DFT results

Compound	Space group	Case	observed	Functional	Atomic volume [Å3/atom]
hexagonal La2O2S	-	-	volume = 19.70 Å³/atom (diffraction)	PBEsol	19.3
double perovskite Ba2MgWO6	#225	pressure: 10 GPa	Ba2MgWO6 (Fm-3m) at ambient pressure: volume = 13.32 Å³/atom (diffraction)	PBEsol	12.4
anatase TiO2	I41/amd	at 3 GPa	TiO2 (I41/amd) at ambient pressure: volume = 11.36 Å³/atom (diffraction)	Buckingham (force field)	11.1
rock-salt SrS	-	-	volume = 27.26 Å³/atom (diffraction)	PBEsol	26.7